## MoSSe(0001) in P-3m1, trigonal, S-terminated, with Mo beneath, from the bulk band edges
r2SCAN+rVV10 results
surface ionization energy: 5.58 eV

## AgCuS in Cmcm, orthorhombic, electrons as charge carriers
r2SCAN + SOC results
remark: The undoped crystal's own electrons and holes change the coefficient by 10 μV/K or more up to 10¹⁹ per cm³ at 600 K and up to 10¹⁹ at 900 K, and the second set's often at heavier doping and lower temperature too. Those values hang on the gap, and on giving electrons and holes the same relaxation time. r2SCAN usually makes a gap too narrow. HSE06 gives these bands a gap of 1.03 eV
highest power factor over relaxation time (600 K): 60 ×10¹⁰ W/(m K² s)

## CaPt₂Zr₂ in I4/mmm, tetragonal
PET-OMat-S (machine-learned potential) results
lowest optical phonon at the zone centre (negative if imaginary): 102.4 cm⁻¹

## BiO2 in Pna21
r2SCAN meta-GGA results
volume: 14.8 Å³ per atom
lab value: BiO2 (P21/m): volume 23.80 Å³/atom (298 K, diffraction)